First-principles data

Crystal; Space group; Case; experimental value; Theory; Remark; Result
Ba2YS3; C2/m; -; -; r2SCAN+rVV10; -; "mean on site force constant (Ba) 85 N/m; mean on site force constant (Y) 94 N/m; mean on site force constant (S) 89 N/m"
Sr2PdPt; Amm2; -; -; r2SCAN+rVV10; -; energy given off on taking up N2 2.54 eV per molecule
YAG (Y3Al5O12); Ia-3d; Zr on Al's site, site 16a at 0 0 0; -; r2SCAN with HSE06 band edges; further charges may be stable; "zero phonon line (hole capture at charge 0) 5.32 eV; relaxation energy (hole capture at charge 0) 1.08 eV; mean phonon energy (hole capture at charge 0) 77 meV; lower bound on the Huang Rhys factor (hole capture at charge 0) 14.0; classical barrier to nonradiative capture (hole capture at charge 0) 4.13 eV; emission peak if radiative (hole capture at charge 0) 4.23 eV"
CrCoPt2; I4/mmm; -; CrCoPt2 (P4/mmm): volume 13.66 Å³/atom (diffraction); DFT-r2SCAN; -; volume 13.9 Å³ per atom
Zn2AsAt; I-42d; -; -; r2SCAN+rVV10; -; "electron density of states mass 0.088 m_e; effective density of conduction states at 300 K 6.5e+17 per cm³; distance to the next conduction band 1.00 eV; hole mass 0.52 m_e; hole density of states mass 1.3 m_e; effective density of valence states at 300 K 3.7e+19 per cm³"
MgBi; C2/m; -; -; r2SCAN+rVV10; -; "plasma frequency 6.48 eV; rms Fermi velocity 12.2 ×10⁵ m/s; resistivity times mean free path 14.6 ×10⁻¹⁶ Ω m²; lowest plasma frequency 2.29 eV; highest plasma frequency 8.57 eV; resistivity times mean free path along best axis 8.30 ×10⁻¹⁶ Ω m²"
Ag5Au; Cmmm; -; -; DFT-r2SCAN; -; states at Fermi level with spin-orbit coupling 0.25 per eV per atom
FeSiB; Cmcm; -; -; DFT-r2SCAN; -; "ratio of the second-greatest to the greatest of the three principal plasma energies 0.96; share of sunlight that a flat surface absorbs 46 %; transmittance of daylight through a film 10 nm thick 29 %; plasmonic quality −ε1/ε2 at 633 nm 0.00; reflectance at 633 nm 45 %; contrast of the reflectance between polarisations at 633 nm 5 points"
Lu4SnN2S; P-6m2; -; -; DFT-r2SCAN; -; density of states within about 0.2 eV of the Fermi level 0.273 states/eV per atom
Cu2CdGeTe2Se2; Fmm2; F substitutional on Se (F_Se), in the growth environment that most promotes this defect; -; r2SCAN+rVV10 with HSE06 band edges; -; "formation energy with Fermi level at valence band top (charge +1) 1.24 eV; formation energy with Fermi level at valence band top (charge -1) 2.10 eV"
TiOsGe; Ima2; -; -; DFT-r2SCAN; -; net moment 0.00 μB per atom
VMnFe14; Cmmm; -; -; DFT-r2SCAN; -; "nearest neighbours (Fe–Fe) 2.45 Å; nearest neighbours (Mn–Fe) 2.49 Å; nearest neighbours (V–Fe) 2.49 Å"
double perovskite Ba2ScNbO6; Fm-3m; -; -; DFT-r2SCAN; -; "electron Frohlich coupling 2.43; electron polaron binding 189 meV; electron polaron mass 1.3 m_e; hole Frohlich coupling 3.64; hole polaron binding 290 meV; hole polaron mass 4.8 m_e"
CeFeSi; P4/nmm; -; -; DFT-r2SCAN; -; bulk modulus 58 GPa
Fe2O(CO3)2; P321; -; -; r2SCAN+U shifted to the HSE06 gap; -; "refractive index at long wavelengths 1.58; electronic permittivity 2.51; refractive index at 589 nm 1.62; birefringence at long wavelengths 0.051; birefringence at 589 nm 0.069; Abbe number 21"
Li3Nd2PmSe6; C2/m; -; -; DFT-r2SCAN; -; "electrons per atom (filled shells, Nd 5d) 1.8; electrons per atom (filled shells, Pm 5d) 1.8; electrons per atom (filled shells, Se 4p) 4.8; band centre from the valence band top (filled shells, Se 4p) -1.76 eV"
Cr5Rh6Al; Immm; -; -; DFT-r2SCAN; -; "states at the Fermi level per eV per atom of its element (Cr 3d) 0.84; states at the Fermi level per eV per atom of its element (Rh 4d) 0.58; states at the Fermi level per eV per atom of its element (Al 3p) 0.33"
Ga3AlO6; P-1; hole self-trapping; -; DFT-r2SCAN; -; "trapping energy 0.68 eV; level above valence band 1.90 eV; distortion energy 1.22 eV"
MgZr(PO4)2·4H2O; P-1; -; -; DFT-r2SCAN; -; mean electron mass 2.20 electron masses
SrMg3Ge2; C2/m; -; -; DFT-r2SCAN; -; "mean Bader basin volume (Sr) 21.0 Å³; mean Bader basin volume (Mg) 8.2 Å³; mean Bader basin volume (Ge) 46.9 Å³"
MgZn2S3; Imm2; (010) surface, 5.8 Å film; -; HSE06+BSE; -; "binding energy of the lowest direct exciton 1.095 eV; energy of the lowest bright exciton 2.787 eV"
SrNi4Sn2; I4/mcm; neutral Ni monovacancy (V_Ni), μ_Ni at the Ni-rich limit; -; DFT-r2SCAN; -; "unrelaxed formation energy 0.62 eV; change of net moment 0.0 μB"
YCrOTe2; C2/m; T/K = 600; -; DFT-r2SCAN; "metallic, and in good metals electrons carry most of the heat; the lattice part leaves out scattering by electrons, so may be too high"; "lattice thermal conductivity (a) 1.5 W/(m K); lattice thermal conductivity (b) 2.5 W/(m K); lattice thermal conductivity (c) 0.93 W/(m K)"
TbMoO4F; P21/c; T/K = 300; -; DFT-r2SCAN; -; "lattice thermal conductivity 2.5 W/(m K); isotopically pure lattice thermal conductivity 2.5 W/(m K); lattice thermal conductivity in 100 nm grains 1.9 W/(m K); lattice thermal diffusivity 1.1 mm²/s; isochoric heat capacity 2.26 MJ/(m³ K); heat capacity weighted anharmonic linewidth percent of frequency 2.9"
La3Mg4Sb5O21(1 2 0); P1; -; -; r2SCAN+U; -; surface energy 1.36 J/m²
HfNiPd6; P4/mmm; -; -; DFT-r2SCAN; -; sizes of spin moments (with spin-orbit coupling, Ni) 1.27 μB
Y4Bi2PTe; P2/m; -; -; r2SCAN+rVV10; -; states at Fermi level with spin-orbit coupling 0.28 per eV per atom
triclinic CuWO4; P-1; -; -; DFT-r2SCAN; -; "shear modulus 57 GPa; Young's modulus 148 GPa"
CaTiSiO5; C2/c; -; -; r2SCAN0; -; theoretical least direct gap 5.97 eV
AlMoSiN; P63mc; -; -; DFT (LDA); -; theoretical band gap 0.00 eV
AgAs2; P21/c; -; -; HSE06 + spin-orbit coupling; -; "undoped Seebeck coefficient (best conducting, 600 K) -210 μV/K; undoped Seebeck coefficient (best conducting, 900 K) -195 μV/K; undoped Seebeck coefficient (second, 600 K) -41 μV/K; undoped Seebeck coefficient (second, 900 K) 24 μV/K; undoped Seebeck coefficient (third, 600 K) -451 μV/K; undoped Seebeck coefficient (third, 900 K) -238 μV/K"
SrAu4In; F-43m; -; -; HISS+SOC; -; theoretical band gap 0.00 eV